[r2SCAN+D3(BJ)] BaSrZn2O2S2 (P3m1): lowest zone-centre optic mode frequency (negative when imaginary) = 57.80 cm^-1, direction-averaged optical dielectric constant = 4.509, long-wavelength index of refraction (isotropic average) = 2.123, optical birefringence (extraordinary minus ordinary) = -0.187
[r²SCAN] Ni2CoV3 (P4/mmm): reflectance at a wavelength of 450 nm = 59 %, reflectance at a wavelength of 550 nm = 59 %, reflectance at a wavelength of 633 nm = 60 %, reflectance at a wavelength of 650 nm = 60 %
[GGA-PBEsol] Ge2MgS2Te (P3m1): lowest zone-centre optic mode frequency (negative when imaginary) = 54.00 cm^-1
[PET-OMat-S (machine-learned potential)] MoGeSi(110) slab (P4/mmm), t_film = 6.9 Å: specific surface energy = 1.68 J m-2
[r²SCAN] RuYbRa2O6 (Fm-3m): net magnetic moment μ = 0.00 μB/atom
[HISS+SOC] AuAgSr4O4F2 (C2/m): hole conductivity effective mass (directional harmonic mean) = 1.636 m_0
[r2SCAN+U] Cr3YRa2O8 (P4/mmm): daylight transmission at 10 nm thickness = 79 %, hyperbolic bandwidth = 0.16 eV, mean imaginary part of the interband dielectric function from 800 to 2500 nm = 0.59
[GGA-PBEsol] Zr2S (P63/mmc): intrinsic resistivity at 300 K = 48.3 μΩ-cm
[r2SCAN+rVV10] MoZnTeO6 (P2_12_12): axial strain ε_a (%) at a volume strain of 1% = 0.11, percent change in lattice parameter b per 1% change in volume = 0.27, percentage lattice strain Δc/c at 1% volume dilatation = 0.62
[r2SCAN+U] ZrV2O7 (Pa-3): net magnetic moment μ = 0.00 μB/atom
[r²SCAN] NaF (Pm-3m): volume per atom = 10.9 Å3/atom [observed: NaF (Fm-3m): volume = 12.44 Å³/atom (303 K, diffraction)]
[r2SCAN+rVV10] Sn3Te4 (R-3m): interlayer sliding barrier = 1.78 meV/Å^2, interlayer sliding barrier (at the harder gap if there are two) = 1.78 meV/Å^2